* Sr3La4O9 (R3): DFT-r2SCAN refractive indices for light polarised (across c) 1.951, refractive indices for light polarised (along c) 1.940
* Na3OCl (Pm-3m), Mg on Na's site: r2SCAN with HSE06 band edges (remark: further charges may be stable) transition level above valence band (+1/0) 3.56 eV, transition level below conduction band (+1/0) 0.02 eV
* (H3O)SbBr6·2H2O (P21/c): r2SCAN+rVV10 mean Bader charge (Sb) 1.83 e, mean Bader charge (O) -1.24 e, mean Bader charge (H) 0.64 e, mean Bader charge (Br) -0.44 e
* Ba2CaTeO6 (Fm-3m, No. 225): DFT-r2SCAN shear modulus 72 GPa, Young's modulus 179 GPa
* YCuSeS (P3m1, No. 156): DFT-r2SCAN (remark: without LO-TO splitting) highest zone-center phonon 321 cm-1
* Rb2HgCdBr6 (C2/m, No. 12): r2SCAN+rVV10 shifted to the HSE06 gap theoretical onset above band gap 0.65 eV, onset of direct absorption at 10 per μm 3.02 eV, direct absorption at 589 nm 0.27 per μm, efficiency of an ideal solar cell 0.5 μm thick by direct absorption 12.5 %
* Sr2YZn6 (P6/mmm): DFT-r2SCAN volume 23.0 Å³/atom
* Ti2Nb2SeS (Imma, No. 74), +1.12% shear strain between [010] and [001]: HSE06+D3(BJ) density of states within about 0.4 eV of the Fermi level 0.430 states/eV per atom, energy relative to the unstrained cell 0.357 meV/atom, shear stress 0.646 GPa
* largely disordered Hf3Ba gate on amorphous ZrO2: r2SCAN with HSE06 band edges (remark: a learned potential made the glass; doubtful) hole barrier 4.436 eV
* LaUS3 (Pnma, No. 62): DFT-r2SCAN field gradient Vzz (La) -8.97 ×10²¹ V/m², field gradient's asymmetry (La) 0.13, quadrupole coupling size (La) 44.7 MHz, highest NQR line (La) 9.56 MHz
* Sr6TeSe5 (C2/m, No. 12), free carriers (electrons): HSE06+SOC Seebeck coefficient at 600 K (doping 1e+18 per cm³) -574 μV/K, Seebeck coefficient at 600 K (doping 1e+19 per cm³) -377 μV/K, Seebeck coefficient at 600 K (doping 1e+20 per cm³) -188 μV/K, Seebeck coefficient at 600 K (doping 1e+21 per cm³) -51 μV/K
* olivine-type Mg2GeS4, S antisite on the Ge site (SGe): r2SCAN with HSE06 band edges unpaired electrons (charge +2) 0.00, unpaired electrons (charge 0) 0.00, unpaired electrons (charge -1) 1, unpaired electrons (charge -2) 0.00
* SrLaPd2P2 (P-3m1, No. 164): DFT-r2SCAN permittivity at 633 nm (ε1) 4.2, permittivity at 633 nm (ε2) 8.2
* HfTaGe (Pnma, No. 62): DFT-r2SCAN states at the Fermi level 0.44 per eV per atom
* CaMoO4 (Cmcm): GW (G₀W₀@PBEsol) theoretical smallest direct gap 6.143 eV [expt.: CaMoO4 (tetragonal scheelite, I41/a): band gap = 4.5 eV (single crystal, optical absorption)]
* Ni4Sn5Ge3 (P-43m, No. 215), +2.4% uniaxial strain along [001], other dimensions held: DFT-r2SCAN lowest optical phonon at the zone centre (negative if imaginary) 54.43 cm⁻¹
* La2PdPtZn (P2_1/m, No. 11): DFT-r2SCAN mean Bader basin volume (La) 23.5 Å³, mean Bader basin volume (Pd) 28.9 Å³, mean Bader basin volume (Pt) 25.9 Å³, mean Bader basin volume (Zn) 17.1 Å³
* InN0.938As0.062 (P6_3mc, No. 186), randomly substituted solid solution: DFT-r2SCAN volume 16.2 Å³/atom
* Pu7SbBr12 (R-3, No. 148): r2SCAN+U magnetisation 0.62 T, spin polarisation at Fermi level 100 %
* two-layer AlGeTe slab: r2SCAN+rVV10 (remark: this method failed a lab check: work of separation) work of separation 0.239 J/m²
* CaPt2Si2 (I4/mmm, No. 139): DFT-r2SCAN plasma frequency 5.33 eV, rms Fermi velocity 6.38 ×10⁵ m/s, resistivity times mean free path 11.4 ×10⁻¹⁶ Ω m², lowest plasma frequency 4.89 eV, highest plasma frequency 5.54 eV, resistivity times mean free path along best axis 10.2 ×10⁻¹⁶ Ω m²
* Pd2AuAgSn4 (P-3m1, No. 164), +0.5% uniaxial strain along [0001]: DFT (LDA) density of states within about 0.2 eV of the Fermi level 0.373 states/eV per atom
* Ba0.75Sr0.25MoO4 (I4_1/a, No. 88), randomly substituted solid solution: DFT-r2SCAN volume 16.2 Å³/atom
* Fe2SnGe (Fm-3m, No. 225), on the lattice of Fe2AlGe: DFT-PBEsol magnetic moment 0.00 μB/atom